DFT results

## Pb2TiLiO6 [R3]
SevenNet-0 (machine-learned potential) results
bulk modulus: 51 GPa

## RhCaP [I41md]
r2SCAN meta-GGA results
colour CIELAB (L*): 77
colour CIELAB (a*): -2
colour CIELAB (b*): 2
colour CIELAB (C*): 3

## Ba3Na3Sb2As [P-62m]
r²SCAN+rVV10 results
volume: 33 Å³ per atom

## FeLu2B6 [Pbam]
r2SCAN meta-GGA results
volume: 10 Å³ per atom
measured: volume = 9.86 Å³/atom (diffraction)

## HgBi2F12 [P-1]
r²SCAN+rVV10 results
hole mass (at 11° from [110]): 6.5 m_e
hole mass (at 18° from the normal to the ab plane): 30 m_e
hole mass (at 24° from [1−10]): 38 m_e

## ordered In0.25Al0.75Te [P63mc]
HSE06 hybrid DFT results
complexity factor of the holes in HSE06: 1.7
hole mass in HSE06, in the lightest direction: 0.16 mₑ
hole mass in HSE06, in the heaviest direction: 0.95 mₑ
least vertical distance from the holes' band to the next, near its edge, in HSE06: 0.17 eV
assured complexity factor of the holes in HSE06: 1.7
assured density-of-states mass of the holes in HSE06: 0.50 mₑ

## Sn3Pd5Sr2 [Ibam]
r2SCAN meta-GGA results
plasma frequency: 2.97 eV
rms Fermi velocity: 4.32 ×10⁵ m/s
resistivity times mean free path: 26.2 ×10⁻¹⁶ Ω m²
lowest plasma frequency: 2.53 eV
highest plasma frequency: 3.30 eV
resistivity times mean free path along best axis: 23.1 ×10⁻¹⁶ Ω m²

## CdZn5S4Se2 [P3m1]
HSE06 hybrid DFT results
theoretical smallest direct gap: 2.502 eV

## Al2Zr5SiN [I4/mcm]
r2SCAN meta-GGA results
remark: the magnetic order is undecided
largest atomic moment: 0.10 μB
magnetisation: 0.06 T
size of the spin polarisation at Fermi level: 11 %

## BiSrBa3O6 [R-3]
r²SCAN shifted to the HSE06 gap results
refractive index at long wavelengths: 2.07
electronic permittivity: 4.30
refractive index at 589 nm: 2.09
birefringence at long wavelengths: 0.029
birefringence at 589 nm: 0.066
onset of direct absorption at 1 per μm: 1.77 eV

## CrCaKCl6 [P-31c]
r²SCAN+U+rVV10 results
electron mass (in the ab plane): 28 m_e
electron mass (along c): 49 m_e

## RhNiLa2 [Fm-3m]
r2SCAN meta-GGA results
colour CIELAB (L*): 79
colour CIELAB (a*): -2
colour CIELAB (b*): 5
colour CIELAB (C*): 6